DFT-HSE06 predicts that CdZn2S3 [R3m] has a theoretical E_g (direct) of 2.745 eV.

PBEsol0+SOC gives Cd4HgTe5 [R3m] a theoretical E_g (direct) of 1.301 eV. Measurements on Cd4HgTe5 (alloy, F-43m) find a band gap of 1.05 eV (300 K, optical transmission).

DFT-PBEsol gives Sc2InN3 [Immm] (at 15 GPa) a theoretical E_g (direct) of 1.557 eV.

HISS predicts that the (100) surface of KAg2PSe4 [I-42m] (3.4 Å film) has a theoretical E_g (direct) of 3.369 eV.

GW (G0W0 from r²SCAN) gives SbInF6 [R-3] a theoretical E_g (direct) of 6.003 eV.

PBEsol+D3 predicts that In2Al2P3Sb [Cm] (on the lattice of Ga2Al2P3Sb) has a theoretical E_g (direct) of 0.496 eV.

DFT (LDA) gives HgGaBr4 [P-1] (at 3 GPa) a theoretical E_g (direct) of 2.316 eV.

DFT-HSE06 gives CdGeTeO6 [P312] a theoretical E_g (direct) of 4.363 eV.

DFT-HSE06 predicts that Sc2AlBN4 [P-6m2] has a theoretical E_g (direct) of 1.470 eV.

DFT-HSE06 predicts that Hf2TiSiC4 [P3m1] has a theoretical E_g (direct) of 1.878 eV.

DFT-HSE06 gives Zn2GeSiSb4 [I-4] a theoretical E_g (direct) of 0.862 eV.

revM06 gives K4SnPbSe2Te2 [Pm] a theoretical E_g (direct) of 3.011 eV.

DFT-HSE06 gives ScInN2 [R-3m] (at 10 GPa) a theoretical E_g (direct) of 4.082 eV.

DFT-HSE06 predicts that BeCd3SeTe3 [Cm] (constrained to the BeZn3SeTe3 lattice) has a theoretical E_g (direct) of 1.926 eV.

DFT-r2SCAN predicts that ThSF2 [Pmmn] has a theoretical E_g (direct) of 3.046 eV.

DFT-HSE06 predicts that Cs2NaYbCl6 [Fm-3m] (+2.4% biaxial strain in the (001) plane) (remark: 4f levels left out) has a theoretical E_g (direct) of 6.629 eV and an average in-plane normal stress (+ tensile, − compressive) of 0.819 GPa.

DFT-HSE06 gives SiGe [P-6m2] (+1% biaxial strain in the (0001) plane) a theoretical E_g (direct) of 0.980 eV, an E_strain of 2.710 meV atom⁻¹ and an average in-plane normal stress (+ tensile, − compressive) of 2.120 GPa.

QSGW gives Ruddlesden-Popper barium orthostannate (uniaxial strain ∥ [001]: +1%) a theoretical E_g (direct) of 5.972 eV.

HSEsol predicts that InGaAs2 [Pmc21] has a theoretical E_g (direct) of 0.610 eV. Measurements on Ga0.5In0.5As (alloy, F-43m) find a band gap of 0.81 eV.

r²SCAN0 predicts that Zn3S2Se [I-4m2] has a theoretical E_g (direct) of 3.954 eV.

GW (G0W0 from PBE) predicts that InAl3P3Sb [Pmm2] (uniaxial strain ∥ [001]: +2%) has a theoretical E_g (direct) of 1.544 eV.

HSEsol predicts that CsRb2BiO4 [I-42m] has a theoretical E_g (direct) of 3.535 eV.

DFT-HSE06 gives CdZn4S2Te3 [Cm] a theoretical E_g (direct) of 1.869 eV.

r²SCAN+rVV10 predicts that the (100) surface of InGa3N4 [I-42m] (9.3 Å film) has a theoretical E_g (direct) of 1.021 eV. Experiment gives InGa3N4 (alloy, P63mc) a band gap of 2.55 eV (film, 105 nm, 295 K, optical transmission).

DFT-HSE06 predicts that Yb4Sb2O [I4/mmm] (constrained to the Eu4Sb2O lattice) (remark: doubtful) has a theoretical E_g (direct) of 1.173 eV.

r²SCAN+rVV10 gives Sn3S2Se4 [P-3m1] (+1.5% (0001) biaxial strain) a theoretical E_g (direct) of 1.329 eV.

TM gives B2PAs [P-4m2] a theoretical E_g (direct) of 1.242 eV.

DFT-HSE06 predicts that Ba3PCl3 [Pm-3m] has a theoretical E_g (direct) of 1.522 eV.

Hartree-Fock gives In2Al4AsSb5 [P3m1] (constrained to the Ga2Al4AsSb5 lattice) a theoretical E_g (direct) of 5.634 eV.

DD-r²SCANH predicts that C6H8N3O5Re [P-1] (at 6 GPa) has a theoretical E_g (direct) of 5.262 eV.

DFT-PBEsol gives TlNO2 [P3121] (-2.4% biaxial strain in the (0001) plane) a theoretical E_g (direct) of 1.252 eV.

r²SCAN+D3(BJ) predicts that montroydite (mercuric oxide) (uniaxial strain ∥ [010]: -1.6%) has a theoretical E_g (direct) of 1.760 eV.